Computed values

LiIr3 intermetallic (Imm2)
functional: r²SCAN
phonon-limited resistivity at 300 K: 14.1 μΩ cm

δ-molybdenum mononitride (P63mc), substitutional carbon on the nitrogen site (site 2 of 2), 1 out of 16
functional: GGA-PBEsol
density of states within about 0.4 eV of the Fermi level: 0.439 states/eV per atom

BiAsN2F2 (C2/c), 2D slab, 2-layer
functional: MACE-MPA-0+D3(BJ) (machine-learned potential)
cleavage energy: 0.43 J/m2

cubic potassium antimonide (Fm-3m)
functional: RPBE
volume: 41.9 Å³/atom
experiment: volume 38.29 Å³/atom (diffraction)

calcium thorium selenide (Ca2ThSe6) (I41/amd), without spin polarization
functional: r²SCAN+rVV10
volume: 26.2 Å³/atom

Cd4Zn2S5Te (P3m1)
functional: PET-OMAD-S (machine-learned potential)
elastic constant C44: 15.62 GPa

zinc-blende ZnS, pressurized to 7.5 GPa
functional: LDA+U
calculated smallest direct gap: 2.684 eV
experiment: ZnS (β, F-43m) at ambient pressure: band gap 3.66 eV

IrBe (Pm-3m)
functional: r²SCAN
formation energy: -0.58 eV/atom

yavapaiite-type BaMo(PO4)2
functional: r²SCAN+U
density: 4.13 g/cm³
energy above competing phases: -19 meV/atom

RaCaGe (P4/nmm)
functional: r²SCAN+rVV10
volume: 35.1 Å³/atom

CaCd2P2 (P-3m1)
functional: GGA-PBEsol
lowest optical phonon at the zone centre (negative if imaginary): 76.12 cm⁻¹
mean lattice thermal conductivity at 300 K: 3.566 W/(m K)
lattice thermal conductivity across the c axis at 300 K: 3.818 W/(m K)
lattice thermal conductivity along the c axis at 300 K: 3.062 W/(m K)
mean lattice thermal conductivity at 300 K with a single isotope of each element: 3.615 W/(m K)

molybdenum(VI) oxide-II
functional: r²SCAN+U
density: 4.61 g/cm³
energy above competing phases: 29 meV/atom
experiment: MoO3 (molybdite, orthorhombic, Pnma): density 4.692 g/cm³ (294 K)